HISS gives VRh [Cmmm, no. 65] (remark: without LO-TO splitting) a top optical phonon of 386 cm-1.

r²SCAN gives cubic CdSe [F4̄3m, no. 216] (-2.4% [111] uniaxial strain) (remark: without LO-TO splitting) a top optical phonon of 167 cm-1. Experiment gives unstrained CdSe (zincblende, F-43m) a zone-centre TO phonon of 169 cm⁻¹ (300 K).

r2SCAN+rVV10 predicts that CsAu3S2 [P-3m1] (remark: without LO-TO splitting) has a top optical phonon of 335 cm-1.

PET-OMat-S (machine-learned potential) predicts that Ir₂Ni₃ [I4/mmm, no. 139] (remark: without LO-TO splitting) has a top optical phonon of 257 cm-1.

r²SCAN gives Ba₃Ir₂O₉ [R3̄c, no. 167] (remark: without LO-TO splitting) a top optical phonon of 754 cm-1.

r2SCAN+U gives Rb2Ni(H2P2O7)2·2H2O [P-1] (remark: without LO-TO splitting) a top optical phonon of 3459 cm-1.

r2SCAN+U predicts that Cr(BF4)2 [C2/c] (remark: without LO-TO splitting) has a top optical phonon of 1222 cm-1.

r²SCAN predicts that alpha-MnGa₂S₄ (remark: without LO-TO splitting) has a top optical phonon of 438 cm-1.

PET-OMat-S (machine-learned potential) gives Cd₃SeTe₂ [P3̄m1, no. 164] (remark: without LO-TO splitting) a top optical phonon of 125 cm-1.

r²SCAN gives Ga₄AlN₄Sb [R3m, no. 160] (remark: without LO-TO splitting) a top optical phonon of 725 cm-1.

SevenNet-0 (machine-learned potential) predicts that TaMoNiAl [F4̄3m, no. 216] (remark: without LO-TO splitting) has a top optical phonon of 259 cm-1.

GGA-PBEsol gives BaZnTe₂O₇ [Ama2, no. 40] (remark: without LO-TO splitting) a top optical phonon of 759 cm-1.

GGA-PBEsol predicts that KAg2YCl6 [R-3] (remark: without LO-TO splitting) has a top optical phonon of 252 cm-1.

r²SCAN gives ScNbCo2Sb2 [Pmn21] (remark: without LO-TO splitting) a top optical phonon of 290 cm-1.

HSE predicts that IrPdO₂ [R3̄m, no. 166] (remark: without LO-TO splitting) has a top optical phonon of 699 cm-1.

GGA-PBEsol predicts that MgSc₂C [R3̄m, no. 166] (remark: without LO-TO splitting) has a top optical phonon of 484 cm-1.

r²SCAN predicts that YPS4 [I41/acd] (remark: without LO-TO splitting) has a top optical phonon of 601 cm-1.

r2SCAN+D3(BJ) predicts that gray Se (+4.5% strain along the [112̄0] axis, no transverse cell relaxation) (remark: without LO-TO splitting) has a top optical phonon of 241 cm-1. When unstrained Se (P3221) is measured, the highest zone-centre phonon is 237 cm⁻¹ (Raman-active A1 mode).

r²SCAN gives Er₃CuGeS₇ [P6₃, no. 173] (remark: without LO-TO splitting) a top optical phonon of 422 cm-1.

rev-vdW-DF2 predicts that TeS₂ [R3̄m, no. 166] (remark: without LO-TO splitting) has a top optical phonon of 288 cm-1.

HSE gives Mg₆ZnGa [Pm3̄, no. 200] (remark: without LO-TO splitting) a top optical phonon of 386 cm-1.

r²SCAN gives CrCo₂Zn [Fm3̄m, no. 225] (remark: without LO-TO splitting) a top optical phonon of 259 cm-1.

HSE predicts that LaScPt₂Zn [I4̄m2, no. 119] (+1.5% biaxial strain parallel to (001)) (remark: without LO-TO splitting) has a top optical phonon of 236 cm-1.

GGA-PBEsol gives Ta₃Rh₅ [Cmmm, no. 65] (+0.8% biaxial strain parallel to (001)) (remark: without LO-TO splitting) a top optical phonon of 210 cm-1.

MACE-MPA-0 (machine-learned potential) gives TiNi₅ [Cmmm, no. 65] (-3% [001] uniaxial strain) (remark: without LO-TO splitting) a top optical phonon of 270 cm-1.

PET-MAD-S 1.6 (machine-learned potential) predicts that Ti₂Ru₃AgAl₂ [I4̄m2, no. 119] (remark: without LO-TO splitting) has a top optical phonon of 359 cm-1.

GGA-PBEsol gives La2MnCoSi6 [Amm2] (-1.5% biaxial strain in the (001) plane) (remark: without LO-TO splitting) a top optical phonon of 408 cm-1.

GGA-PBEsol predicts that Li2ScBiTe4 [P2/m] (on the lattice of Li2YBiTe4) (remark: without LO-TO splitting) has a top optical phonon of 222 cm-1.

r²SCAN gives AgSc(SeO₄)₂ [C2/m, no. 12] (remark: without LO-TO splitting) a top optical phonon of 956 cm-1.

r²SCAN predicts that HfZr₃C₄ [Cm, no. 8] (with the lattice vectors of HfZr₃B₄) (remark: without LO-TO splitting) has a top optical phonon of 545 cm-1.

HSE predicts that ZrNiAgAl [P3̄m1, no. 164] (remark: without LO-TO splitting) has a top optical phonon of 322 cm-1.

PET-OMat-S (machine-learned potential) predicts that CaAuLi [Imm2, no. 44] (P = 4.5 GPa) (remark: without LO-TO splitting) has a top optical phonon of 404 cm-1.